compound; symmetry; system; theory; remark; result; lab value
RbHS; P2_1/m, monoclinic; -; DFT-PBEsol; -; volume 25.5 Å³/atom; -
HgAg2GeSe2S2; C2, monoclinic; -; r2SCAN+rVV10; -; "bulk over shear modulus 3.16; longitudinal sound speed 3.07 km/s; transverse sound speed 1.45 km/s; mean sound speed 1.63 km/s; Debye temperature 168 K; minimum lattice thermal conductivity 0.40 W/(m K)"; -
SnGaInOx glass (Sn:Ga:In = 38:32:30); -; -; r2SCAN+rVV10; a learned potential made the glass; density 6.31 g/cm³; -
Co2FeAl; Fm-3m; -3% biaxial strain in the (001) plane; r2SCAN+rVV10; -; volume 10.9 Å³/atom; -
Pd5NiAs4; C2/m, monoclinic; -; DFT-r2SCAN; -; "mean Bader charge (Ni) 0.15 e; mean Bader charge (Pd) -0.08 e; mean Bader charge (As) 0.07 e"; -
ZnFrBP2O8; P-1, triclinic; -; DFT-r2SCAN; -; "energy above hull 0.0 meV/atom; density 4.23 g/cm³; formation energy with spin-orbit coupling -2.410 eV/atom"; -
Pt2MnSr2; Immm, orthorhombic; -; DFT-r2SCAN; -; resistivity times mean free path along worst axis 29.3 ×10⁻¹⁶ Ω m²; -
CoSi2; Pnnm; -; MACE-MPA-0 (machine-learned potential); -; volume 13.1 Å³/atom; CoSi2 (Fm-3m): volume 12.87 Å³/atom (diffraction)
A-type Pr2O3; P-3m1, trigonal; -; DFT-r2SCAN; -; "elastic constant (C11) 224 GPa; elastic constant (C12) 133 GPa; elastic constant (C13) 90.2 GPa; elastic constant (C33) 147 GPa; elastic constant (C44) 70.3 GPa; elastic constant (C14) 35.7 GPa"; -
LaHO; P4/nmm; -; r2SCAN+rVV10; -; volume 15.4 Å³/atom; -
MnRb2Se2; Ibam, orthorhombic; at 300 K; r2SCAN+rVV10; -; "frequency below which heat is carried in 100 nm grains (50%) 36 cm-1; frequency below which heat is carried in 100 nm grains (90%) 94 cm-1"; -
SnFrSbTe3; P2_1/m, monoclinic; -; r2SCAN+rVV10; -; "mean Bader charge (Fr) 0.77 e; mean Bader charge (Sn) 0.50 e; mean Bader charge (Sb) 0.71 e; mean Bader charge (Te) -0.66 e"; -
KInO2; P63/mmc; (11-20) surface, 8.3 Å film; HISS; -; surface ionization energy 5.37 eV; -
Cd4MgSe5; I-4, tetragonal; interstitial O; the study of a defect (r2SCAN+rVV10, against HSE06's band edges); -; "defect's formation energy in mid-gap, under the growth that favours it 2.84 eV; interstitial's formation energy in mid-gap, from its element -0.34 eV"; -
Co12Sr18O35; P1, triclinic; -; r2SCAN+U; -; "mean Bader charge (Sr) 1.59 e; mean Bader charge (Co) 1.51 e; mean Bader charge (O) -1.34 e"; -
Au3GeBi2; Imm2; -; DFT-r2SCAN; -; states at Fermi level with spin-orbit coupling 0.44 per eV per atom; -
Sn3Mg6Ca2; P-62m, hexagonal; -; DFT-r2SCAN; -; bulk modulus 39 GPa; -
Li2Sm2Ge3; Cmcm; -; DFT-r2SCAN; metallic, and in good metals electrons carry most of the heat; "electronic thermal conductivity by Wiedemann Franz at 300 K 11 W/(m K); bulk over shear modulus 1.30; longitudinal sound speed 4.68 km/s; transverse sound speed 2.89 km/s; mean sound speed 3.18 km/s; Debye temperature 350 K; minimum lattice thermal conductivity 0.79 W/(m K)"; -
BiYO2S; P3m1, trigonal; -; DFT-r2SCAN; -; "electrons per atom (filled shells, O 2p) 5.0; band centre from the valence band top (filled shells, O 2p) -2.98 eV; electrons per atom (filled shells, S 3p) 4.8; band centre from the valence band top (filled shells, S 3p) -1.64 eV"; -
CoW4Nb5; P4/mmm, tetragonal; +3% biaxial strain in the (100) plane; r2SCAN+SOC; "not the ground state; doubtful"; theoretical band gap 0.00 eV; -
Cu2O; Pn-3m; -; DFT-r2SCAN; -; "density 6.21 g/cm³; cohesive energy 4.03 eV/atom"; density 6.1 g/cm³ (Cu2O type, 293 K, X-ray density), cohesive energy 3.7721 eV per atom (0 K)
Pd14Ag4Hg16Cd15S10; P-4m2; -; r2SCAN+rVV10; -; "density 9.80 g/cm³; energy above competing phases 41 meV/atom; cohesive energy 2.72 eV/atom; states at Fermi level 0.20 per eV per atom"; -
Zr2Hf7Sc; Cmmm, orthorhombic; -; DFT-r2SCAN; -; "interband ε2 (0.5 eV) 81; interband ε2 (0.75 eV) 49; interband ε2 (1 eV) 37; interband ε2 (1.25 eV) 27; interband ε2 (1.5 eV) 26; interband ε2 (2 eV) 21"; -
α-BeSO4; -; -; r2SCANh, of the electrons alone, at long wavelengths; -; "birefringence 0.007; refractive index 1.517"; -